Computed values

| formula | space group | functional | result | expt. |
|---|---|---|---|---|
| Ca₇Rh₂₀B₁₄ | #69 | r2SCAN | mean atomic volume 13.2 Å³ per atom | volume 13.16 Å³/atom (diffraction) |
| NaLiCuF6 | P-31m | PBEsol | electronic density of states near the Fermi level (within about 0.4 eV) 0.807 states/eV per atom; degree of spin polarisation around EF -26.66 %; highest spin moment of any atom 1.052 μ_B | - |